{"compound": "MnMo₂S₄", "space_group": "C2/m, No. 12", "method": "DFT (r2SCAN)", "remark": "without LO-TO splitting", "highest Γ-point phonon frequency [1/cm]": 424}
{"compound": "gallium(III) oxide", "space_group": "R3m, No. 160", "experiment": "Ga2O3 (monoclinic beta, C2/m): highest zone-centre phonon = 766.9 cm⁻¹ (single crystal, 293 K, polarized micro-Raman)", "method": "DFT-PBEsol", "remark": "without LO-TO splitting", "highest Γ-point phonon frequency [1/cm]": 700}
{"compound": "shcherbinaite (vanadium(V) oxide)", "system": "+0.5% equibiaxial strain in (001)", "experiment": "unstrained V2O5 (Pmmn): highest zone-centre phonon = 992 cm⁻¹ (Raman spectroscopy)", "method": "DFT (r2SCAN)", "remark": "without LO-TO splitting", "highest Γ-point phonon frequency [1/cm]": 1047}
{"compound": "YGeTaO₆", "space_group": "P312, No. 149", "method": "SevenNet-l3i5 (machine-learned potential)", "remark": "without LO-TO splitting", "highest Γ-point phonon frequency [1/cm]": 727}
{"compound": "zinc sulphide", "space_group": "P6₃mc, No. 186", "experiment": "ZnS (F-43m): highest zone-centre phonon = 278 cm⁻¹ (at 16 K, by Raman scattering)", "method": "DFT (r2SCAN)", "remark": "without LO-TO splitting", "highest Γ-point phonon frequency [1/cm]": 342}
{"compound": "AuP₂", "space_group": "P2₁/c, No. 14", "method": "DFT (r2SCAN)", "remark": "without LO-TO splitting", "highest Γ-point phonon frequency [1/cm]": 451}
{"compound": "Sb4O7", "space_group": "P-1", "method": "hybrid DFT (HSE06)", "remark": "without LO-TO splitting", "highest Γ-point phonon frequency [1/cm]": 803}
{"compound": "KRhF₆", "space_group": "R3̄, No. 148", "system": "under 20 GPa", "method": "PET-OMat-S (machine-learned potential)", "remark": "without LO-TO splitting", "highest Γ-point phonon frequency [1/cm]": 670}
{"compound": "BaCaAg2Te2F2", "space_group": "P4mm", "system": "at 1 GPa", "method": "DFT-PBEsol", "remark": "without LO-TO splitting", "highest Γ-point phonon frequency [1/cm]": 257}
{"compound": "Pd10ZnIn", "space_group": "C2/m", "method": "MACE-MPA-0 (machine-learned potential)", "remark": "without LO-TO splitting", "highest Γ-point phonon frequency [1/cm]": 201}
{"compound": "Ba₂CuAu", "space_group": "P6₃/mmc, No. 194", "method": "CHGNet 0.3.0 (machine-learned potential)", "remark": "without LO-TO splitting", "highest Γ-point phonon frequency [1/cm]": 112}
{"compound": "cotunnite (lead(II) chloride)", "method": "PET-OMAD-S (machine-learned potential)", "remark": "without LO-TO splitting", "highest Γ-point phonon frequency [1/cm]": 215}